Computed values

crystal	symmetry	method	net magnetic moment μ [μB/atom]	observed
K2FeF4	I4/mmm	r²SCAN+U	0.00	-
Sc2W3O12	Pbcn	r²SCAN	0.00	-
hexagonal Ba₂Mn₂Sb₂O	#194	r²SCAN+rVV10	0.00	-
cubic Y₄AlS₃	#221	r²SCAN	0.00	-
trigonal bismuth monotelluride	#164	r²SCAN+rVV10	0.00	-
monoclinic Fe₂SnI₈	#12	r²SCAN+U+rVV10	0.00	-
orthorhombic YMn₂SnSi	#63	r²SCAN	1.46	-
GdTaO4	P2/c	PBEsol	1.17	GdTaO4 (C2/c): saturation moment per atom 1.147 μB (powder, saturating magnetisation at 2 K and 9 T)